C11: theory against experiment

YbAgGe (P-62m). Calculations give 120 GPa with GGA-PBEsol, 90.5 GPa with revPBE, 134 GPa with DFT-LDA, 113.3 GPa with r²SCAN and 99.7 GPa with GGA-PBE. Measurements give 61.8 GPa (ZrNiAl type, single crystal, 4.2 K, ultrasonic phase comparison).

hcp Zn (P63/mmc). Calculations give 201 GPa with r²SCAN, 211 GPa with DFT-LDA, 168 GPa with GGA-PBE, 190 GPa with HSE and 195 GPa with GGA-PBEsol. In the lab it is 161 GPa (hcp).

Dy2Ti2O7 (Fd-3m). Calculations give 369 GPa with r²SCAN. Experiment gives 355 GPa (cubic pyrochlore, single crystal, 1.3 K, ultrasonic pulse-echo) and 346.7 GPa (single crystal, resonant ultrasound spectroscopy).

rhombohedral Bi2Te3 (R-3m). Calculations give 72.3 GPa with GGA-PBEsol, 50.1 GPa with BEEF-vdW, 79.7 GPa with DFT-LDA, 56.7 GPa with LAK and 54.2 GPa with GGA-PBE. Experiment gives 68.47 GPa (single crystal, 300 K, sound velocity) and 68.5 GPa (280 K, ultrasound).

bcc Fe (Im-3m). Calculations give 212 GPa with r2SCANh, 309 GPa with PBE+D3, 227.3 GPa with r²SCAN, 227.7 GPa with EAM (force field) and 298.1 GPa with optB86b-vdW. Measurements give 237 GPa (bcc, 250 K) and 234 GPa (single crystal, 300 K).

Sr(NO3)2 (Pa-3). Calculations give 40.7 GPa with HSE, 59.5 GPa with DFT-LDA, 48.5 GPa with vdW-DF3-opt2, 46 GPa with GGA-PBEsol and 48.5 GPa with r²SCAN. Experiment gives 42.55 GPa (cubic, single crystal, 293 K) and 42.81 GPa (298 K).

MgO (Fm-3m). Calculations give 306 GPa with PBE0, 326 GPa with DFT-LDA, 320.6 GPa with r²SCAN, 295.4 GPa with GGA-PBEsol and 306 GPa with HSE. Measurements give 294 GPa (periclase, single crystal, 298 K).

EuTe (Fm-3m). Calculations give 112.6 GPa with GGA-PBEsol, 89.01 GPa with PET-OMat-S (machine-learned potential) and 105.2 GPa with r2SCAN+rVV10. In the lab it is 93.6 GPa (77.6 K).

Tl3AsSe3 (R3m). Calculations give 28.5 GPa with GGA-PBEsol, 24.5 GPa with r²SCAN, 16.3 GPa with GGA-PBE, 38.8 GPa with DFT-LDA and 18.9 GPa with HSE. Experiment gives 33.9 GPa (acoustic velocity).

eskolaite (Cr2O3). Calculations give 306 GPa with GGA-PBEsol, 365 GPa with r²SCAN, 308 GPa with GGA-PBE, 385 GPa with HSE and 387 GPa with PBE0. Measurements give 374 GPa (eskolaite, 298 K).

body-centered cubic Na. Calculations give 8.76 GPa with r²SCAN, 8.8 GPa with AM05, 8.68 GPa with GGA-PBE, 10.29 GPa with DFT-LDA and 8.81 GPa with GGA-PBEsol. Experiment gives 7 GPa (single crystal, 300 K), 7.69 GPa (bcc, single crystal, 299 K) and 7.6 GPa (single crystal).

α-quartz SiO2. Calculations give 73.97 GPa with DFT-LDA, 75.01 GPa with GGA-PBEsol, 86.56 GPa with rigid-ion Morse (force field), 85.8 GPa with r²SCAN and 83.5 GPa with GGA-PBE. Experiment gives 86.8 GPa (quartz, trigonal, single crystal, 298 K).

hexagonal TiB2. Calculations give 699.6 GPa with DFT-LDA, 678.5 GPa with r²SCAN, 704 GPa with PBE0, 707 GPa with HSE and 676.1 GPa with GGA-PBEsol. Measurements give 654.5 GPa (single crystal, 300 K, rectangular parallelepiped resonance) and 690 GPa (hexagonal, single crystal, 298 K).

hcp Dy (P63/mmc). Calculations give 73.2 GPa with RPBE, 70.7 GPa with GGA-PBE, 74.4 GPa with GGA-PBEsol, 81.2 GPa with DFT-LDA and 78 GPa with r²SCAN. Experiment gives 74 GPa (single crystal) and 73 GPa (α, hcp, 300 K).

PbFCl-type BaBrF. Calculations give 64.05 GPa with PET-OMAD-S (machine-learned potential), 74.4 GPa with r2SCAN+rVV10 and 70.49 GPa with GGA-PBEsol. Measurements give 71.3 GPa (sound velocities).

Cu2O (Pn-3m). Calculations give 156.3 GPa with DFT-LDA, 139 GPa with r²SCAN, 140.1 GPa with GGA-PBEsol, 130.6 GPa with LDA+U and 105.7 GPa with optB88-vdW. In the lab it is 121 GPa (cuprite, simple cubic, quoted earlier experiment), 126.1 GPa (cuprite, 293 K) and 116.5 GPa (pulse-echo).